Computed values

DFT (r2SCAN) predicts that Ti$_{3}$Fe (P6$_{3}$/mmc) has a DOS near E$_{F}$ (about ±0.2 eV) of 1.173 states/eV per atom.
r²SCAN+rVV10 with HSE06 band edges gives an oxygen-on-fluorine antisite defect in SnPO$_{3}$F (P2$_{1}$/c) (in the growth that favours it most) an energy of defect formation with the Fermi level at the gap centre of 0.61 eV.
r²SCAN+rVV10 gives Sr$_{2}$RhSb$_{2}$ (C2/m) an average interband ε₂ between 800 and 2500 nm of 18.
DFT (r2SCAN) predicts that RaCuTe2O7 (Ama2) has a m$_{e}$* (DOS) of 4.0 m_0, a N$_{C}$ (300 K) of 2e+20 cm^-3, a gap to the next-higher conduction band in the same spin channel of 0.01 eV, a hole effective mass m$_{p}$* of 6.9 m_0, a valence band DOS mass of 8.5 m_0 and a valence-band effective DOS at room temperature of 6.3e+20 cm^-3.
HSE06+SOC gives electrons in the conduction band of TaO$_{2}$ (Pbca) a Seebeck coefficient α for a doping density of 1e+18/cm³ at 600 K of -336 μV K⁻¹, a Seebeck coefficient α for a doping density of 1e+19/cm³ at 600 K of -311 μV K⁻¹ and a Seebeck coefficient α for a doping density of 1e+20/cm³ at 600 K of -142 μV K⁻¹.
DFT-PBEsol gives Cs$_{3}$AsO$_{4}$ (P6$_{3}$) an ε(0) of 6.1.
DFT (r2SCAN) gives TaVIr$_{6}$Al$_{4}$ (I4/mmm) (+2.4% uniaxial strain along [001]) a DOS near E$_{F}$ (about ±0.4 eV) of 0.350 states/eV per atom, a strain energy per atom of 6.849 meV per atom and a σ$_{uniaxial}$ (tensile > 0) of 6.692 GPa.
optB88-vdW gives RuAgZnSn (F-43m) a DOS near E$_{F}$ (about ±0.2 eV) of 0.615 states/eV per atom and an average Fermi velocity of 5.571 10⁵ m/s.
r²SCAN+rVV10 gives C7H7NO4 (Pna21) a c-axis hole effective mass of 4.7 m_0 and a b-axis hole mass m$_{h}$,b of 8.5 m_0.
N12 predicts that BaIrAlO6 (P-31c) has a theoretical band-gap energy of 0.00 eV.
DFT (r2SCAN) gives Pd$_{8}$PtAl$_{2}$ (C2/m) an ω$_{p}$ of 3.89 eV, a Fermi-surface rms average of v$_{F}$ of 3.74 ×10⁵ m/s, a ρλ of 14.0 ×10⁻¹⁶ Ω m², an ω$_{p}$,min of 3.29 eV, a largest principal plasma frequency of 4.22 eV and a ρ × λ (best axis) of 11.5 ×10⁻¹⁶ Ω m².
r²SCAN+U predicts that ZnCrAsO6 (P42nm) has a bulk modulus K of 210 GPa.
DFT (r2SCAN) predicts that LaRh$_{3}$Si$_{7}$ (R-3c) has a main component V$_{zz}$ of the EFG tensor at La of 7.20 ×10²¹ V/m², an asymmetry parameter η of the La EFG tensor of 0.00, a La quadrupolar coupling constant C$_{Q}$ (absolute value) of 35.8 MHz, a highest La NQR frequency of 7.68 MHz, a main component V$_{zz}$ of the EFG tensor at Rh of -7.08 ×10²¹ V/m² and an asymmetry parameter η of the Rh EFG tensor of 0.54.
DFT (r2SCAN) predicts that La2Au3Zn (Fmmm) has a number of 3d electrons per zinc atom in filled states of 10 and a centroid of the occupied Zn 3d PDOS (E$_{F}$ = 0) of -7.56 eV.
DFT (r2SCAN) gives orthorhombic SmPd2Si (#62) a perceptual lightness L* of 78, an a* value of -2, a b* of 8 and a CIELAB chroma of 8.
DFT (r2SCAN) gives TaTi2CN2 (Cm) a DOS near E$_{F}$ (about ±0.2 eV) of 0.505 states/eV per atom, a spin polarization near E$_{F}$ of 42.44 %, a largest on-site spin moment of 0.492 μ_B, a Drude ħω_p (rms average over x, y and z) of 3.513 eV and a direction-averaged ρλ of 13.08 10⁻¹⁶ Ω m².
DFT (r2SCAN) gives YSc$_{6}$Se$_{8}$ (P6$_{3}$mc) a formation energy of -1.93 eV per atom.
DFT (r2SCAN) gives SrAlSn2 (P21/m) an ω$_{p}$ of 4.29 eV, a Fermi-surface rms average of v$_{F}$ of 9.94 ×10⁵ m/s, a ρλ of 30.9 ×10⁻¹⁶ Ω m², an ω$_{p}$,min of 1.21 eV, a largest principal plasma frequency of 6.05 eV and a ρ × λ (best axis) of 16.9 ×10⁻¹⁶ Ω m².
DFT (r2SCAN) gives NbPd$_{8}$Cu$_{2}$ (C2/m) a mean atomic volume of 14.5 Å3/atom.
DFT-PBEsol predicts that Pb$_{3}$ZnS$_{4}$ (P4/mmm) (on the lattice of Pb3SnS4) has a lowest ω$_{opt}$(Γ) (< 0 if imaginary) of -148.2 cm⁻¹.
DFT (r2SCAN) gives Co2Ga9 (P21/c) a mean Bader charge on cobalt atoms of -0.57 e and a mean Bader charge on gallium atoms of 0.13 e.
r²SCAN+SOC gives holes in the valence band of CaO$_{2}$ (Pna2$_{1}$) (remark: The holes are so heavy that they may hop rather than move in bands, which the calculation assumes) a Seebeck coefficient α for a doping density of 1e+18/cm³ at 600 K of 863 μV K⁻¹, a Seebeck coefficient α for a doping density of 1e+19/cm³ at 600 K of 664 μV K⁻¹, a Seebeck coefficient α for a doping density of 1e+20/cm³ at 600 K of 466 μV K⁻¹ and a Seebeck coefficient α for a doping density of 1e+21/cm³ at 600 K of 269 μV K⁻¹.
DFT (r2SCAN) predicts that Pd$_{2}$Ge (I4/mmm) has a DOS near E$_{F}$ (about ±0.2 eV) of 0.311 states/eV per atom, an average Fermi velocity of 8.914 10⁵ m/s, a G$_{Hill}$ of 36.09 GPa, an isotropic Young's modulus in the Voigt–Reuss–Hill (VRH) scheme of 100.4 GPa, a total-energy difference E − E_P-62m of 77.49 meV per atom and a polycrystalline Poisson's ratio ν (Hill average) of 0.391.
DFT-PBEsol gives W substituting for Ti (site 2 of 3) in ZrTiN2 (C2) (1 in 8) a DOS near E$_{F}$ (about ±0.4 eV) of 0.385 states/eV per atom.
DFT (r2SCAN) predicts that Sr$_{3}$Ir$_{2}$Sn$_{4}$ (C2/m) has a DOS(E$_{F}$) of 0.51 per eV per atom.
DFT (r2SCAN) predicts that BeMg4S3Te2 (R3m) (remark: without LO-TO splitting) has a top zone-centre optical mode of 516 cm⁻¹.
PET-MAD-S 1.6 (machine-learned potential) predicts that Hf$_{4}$RhPd (P4/mmm) has a lowest ω$_{opt}$(Γ) (< 0 if imaginary) of 58.51 cm⁻¹.
r²SCAN+SOC predicts that C$_{9}$H$_{10}$N$_{2}$O$_{4}$S (P2$_{1}$) has a valence-band spin splitting Δ$_{v}$ of 0.00 meV and a spin-orbit-induced spin splitting in the conduction band of 0.00 meV.
BEEF-vdW gives KH$_{2}$I (Pmmn) (remark: doubtful: it relaxed to a cell whose proportions differ from the given one's by over 8%) a lowest ω$_{opt}$(Γ) (< 0 if imaginary) of -155.2 cm⁻¹.
Measurements on Y2C (R-3m) find a volume of 22.71 Å³/atom (diffraction). DFT (LDA) predicts that Y2C electride (R-3m) has a mean atomic volume of 21.5 Å3/atom.
r²SCAN with HSE06 band edges predicts that fluorine substituting for oxygen in Nb$_{2}$O$_{2}$(Se$_{2}$O$_{5}$)(SeO$_{3}$)$_{2}$ (Pc) (site 2a at 0.59 0.1 0.33, in the growth that favours it most) has an energy of defect formation with the Fermi level at the gap centre of 0.47 eV.
r²SCAN+rVV10 shifted to the HSE06 gap predicts that KBiSnI$_{6}$ (P312) has a theoretical absorption onset relative to the band gap of 0.11 eV, a direct absorption onset at α = 10 μm⁻¹ of 3.55 eV, a linear absorption coefficient (direct transitions, 589 nm) of 0.00 per μm and a theoretical maximum power conversion efficiency of a 0.5 μm thick solar cell from direct absorption of 7.7 %.